First-principles data

* C10H8N2S2 (P21/c), P = 1 GPa: r2SCAN+D4 volume per atom 9.9 Å3/atom; vs experiment: C10H8N2S2 (P21/c) at ambient pressure: volume = 10.94 Å³/atom (153 K, diffraction)
* delafossite silver aluminum oxide (R-3m): WC volume per atom 11.1 Å3/atom; vs experiment: AgAlO2 (P63/mmc): volume = 11.09 Å³/atom (diffraction)